crystal, symmetry, case, method, remark, result, measured
GeBi4STe6, P-3m1, -, rVV10, -, incompressibility 36 GPa, -
rhombohedral BAl3Sb4, R3m, -, PET-MAD-S 1.6 (machine-learned potential), -, cell volume per atom 26.6 A^3/atom, -
trigonal intermetallic Ba2La2Cu5Au, P-3m1, -, r²SCAN, -, incompressibility 34 GPa, -
rhombohedral intermetallic MgAg12Al6, R-3, -, r²SCAN, -, ρλ along the worst axis 16.8 ×10⁻¹⁶ Ω m², -
BaSrMgAs2, Cmc21, at 300 K, r2SCAN+rVV10, -, force from third-order IFCs as % of that from second-order IFCs at classical thermal displacements 18; percent 4-phonon contribution to τ⁻¹ of heat-carrying phonons 4; 100 × κC/(κP + κC) 4, -
amorphous In38Sn31Zn31 oxide, -, -, r2SCAN with HSE06's shift, a learned potential made the glass, refractive index n at λ = 633 nm 2.113, -
V2AlC(0001) (P6_3/mmc) on a TiS3(001) (P2_1/m) substrate, -, -, r2SCAN+rVV10, this method failed a lab check: work of separation, W_sep 3.68 J m-2, -
NbNi3 on c-BN(110), -, -, r²SCAN, -, specific interfacial energy 3.73 J m-2, -
half-Heusler DyNiSb, -, 300 K, r²SCAN, -, "lattice thermal conductivity 9.3 W/(m K); lattice contribution to thermal conductivity in the isotopically pure limit 9.5 W/(m K); lattice thermal conductivity at a grain size of 100 nm 6.4 W/(m K); lattice component of thermal diffusivity 4.9 mm²/s; isochoric heat capacity per unit volume 1.90 MJ/(m³ K); anharmonic linewidth/frequency (heat-capacity-weighted, %) 1.0", -
Pm-3m ZrRu(110) on R-3 CaSnO3(10-14), -, -, r2SCAN+rVV10, -, closest atomic contact across the interface 2.11 Å; interfacial dipole 0.969 eV, -
alpha-Ta3Ge, -, (001)-plane biaxial strain: +3%, PET-OMAD-S (machine-learned potential), -, "ΔE vs. the undeformed cell 29.88 meV/atom; average in-plane normal stress (+ tensile, − compressive) 9.067 GPa", -
tetragonal intermetallic BaSrHgSn, P4/mmm, 2/2 superlattice, WC, doubtful: it includes the strain energy of another functional's geometry, formation energy per atom -0.66 eV per atom, -
orthorhombic CaFeOSe, Pnma, -, r²SCAN, -, one-dimensional rms displacement of Ca atoms at 0 K 0.051 Å; one-dimensional rms displacement of Fe atoms at 0 K 0.049 Å; one-dimensional rms displacement of O atoms at 0 K 0.058 Å; one-dimensional rms displacement of Se atoms at 0 K 0.044 Å, -
rhombohedral intermetallic Sc3Pd4Cd, R-3m, -, r²SCAN, -, volume-normalized absorption cross section of a small nanosphere in water (400–700 nm) 28 μm²/μm³; volume-normalized absorption cross section of a small nanosphere in water (700–1350 nm) 5.9 μm²/μm³, -
MnBe3, P4/mmm, -, r²SCAN, -, net spin moment 0.00 μB/atom, -
CsBiF6, R-3, F vacancy, HSE, -, (+/0) level relative to the valence band maximum 2.92 eV; (+/0) level's depth below the conduction band minimum 2.48 eV; (0/−) level relative to the valence band maximum 4.45 eV; (0/−) level's depth below the conduction band minimum 0.95 eV, -
monoclinic Sc3AsSe2, C2/m, -, r²SCAN, -, cell volume per atom 20.5 A^3/atom, -
CrNi6Sb, P4/mmm, -, r2SCAN-L, -, density of states within about 0.2 eV of the Fermi energy 0.915 states/eV per atom; spin polarization around the Fermi energy 37.81 %; maximum site-projected spin moment 2.247 μB, -
C19H13BrOS, P-1, -, r2SCAN+rVV10 shifted to the HSE06 gap, -, direct optical absorption onset E_onset at 1 μm⁻¹ 3.25 eV; calculated onset energy in excess of the band gap Eg 0.07 eV; direct optical absorption onset E_onset at 10 μm⁻¹ 3.25 eV; direct contribution to the absorption coefficient at 589 nm 0.00 per μm; photovoltaic efficiency limit of a 0.5 μm film from direct optical transitions 2.5 %, -
phenacite-type lithium molybdate, -, conduction-band electrons, HSE06+SOC, "The electrons are so heavy that they may hop rather than move in bands, which the calculation assumes", absolute Seebeck coefficient S(T = 300 K) at doping level N = 1e+18 cm⁻³ -755 uV/K; absolute Seebeck coefficient S(T = 300 K) at doping level N = 1e+19 cm⁻³ -557 uV/K; absolute Seebeck coefficient S(T = 300 K) at doping level N = 1e+20 cm⁻³ -359 uV/K; absolute Seebeck coefficient S(T = 300 K) at doping level N = 1e+21 cm⁻³ -167 uV/K, -
Sr3Ga2SnSi, Imm2, -, r²SCAN, -, ρλ along the worst axis 208 ×10⁻¹⁶ Ω m², -
tetragonal Cs3AuI2 (cesium gold iodide), I4/mmm, -, HISS+SOC, -, lowest optical phonon frequency at Γ (imaginary shown as negative) 16.51 cm⁻¹, -
Ga2AsP(100) (P-4m2) [zincblende (110)] on a SiGe(110) (F-43m) substrate, -, -, r2SCAN+rVV10, -, W_sep 2.56 J m-2; minimum atom–atom separation across the interface 2.29 Å; interfacial dipole -0.19 eV, -
Cr2MoO6, P42/mnm, at 600 K, r2SCAN+U, -, frequency ω at which the normalized cumulative κL reaches 50% 97 cm⁻¹; frequency ω at which the normalized cumulative κL reaches 90% 271 cm⁻¹, -
trigonal In2ZrF6 (indium zirconium fluoride), P-3m1, -, HSE, -, calculated lowest direct bandgap 2.76 eV; calculated energy gap including spin-orbit interaction 1.66 eV, -
trigonal Sc2WO6 (scandium tungsten oxide), P321, -, r²SCAN, -, electronic part of the relative permittivity (εel) 4.89; ε0 − ε∞ 23.0; index of refraction (n) 2.21; birefringence 0.086; below-bandgap Fresnel reflectance 0.142; electronic dipole polarizability 14.2 Å³ per formula unit, -
trigonal CaScAg2Ge2 (calcium scandium silver germanide), P-3m1, -, MACE-MPA-0 (machine-learned potential), -, c44 30.21 GPa; VRH Poisson's ratio 0.281; polycrystalline longitudinal sound velocity 4.258 km/s; aggregate shear-wave velocity VS 2.350 km/s; Debye temperature from elastic constants 283.3 K, -
CuInSe2(101) (I-42d)/Cr2O3(01-12) (R-3c), -, -, r2SCAN+rVV10 with HSE06 band edges, -, valence band step from Cr2O3 to CuInSe2 1.71 eV; conduction band step from Cr2O3 to CuInSe2 -2.10 eV, -
rhombohedral Sc3InS6 (scandium indium sulfide), R3, "Cr dopant on a Sc site (CrSc), 3a site (0, 0, 0.2), most favorable growth conditions for the defect", r2SCAN with HSE06 band edges, -, formation energy ΔEf with the Fermi level at the center of the bandgap 0.31 eV, -
triclinic lanthanum oxide (La2O3), P1, spin-restricted, r²SCAN, -, cell volume per atom 17.9 A^3/atom, La2O3 (Ia-3): volume = 18.62 Å³/atom (diffraction)
monoclinic Tl3PuBr2Cl6, C2/m, -, r2SCAN+rVV10, -, net spin moment 0.38 μB/atom, -
monoclinic Na2CeSc2Se6 (sodium cerium scandium selenide), C2/m, -, r2SCAN+rVV10 shifted to the HSE06 gap, -, calculated onset energy in excess of the band gap Eg 0.36 eV; direct optical absorption onset E_onset at 10 μm⁻¹ 2.54 eV; direct contribution to the absorption coefficient at 589 nm 0.12 per μm; photovoltaic efficiency limit of a 0.5 μm film from direct optical transitions 14.9 %, -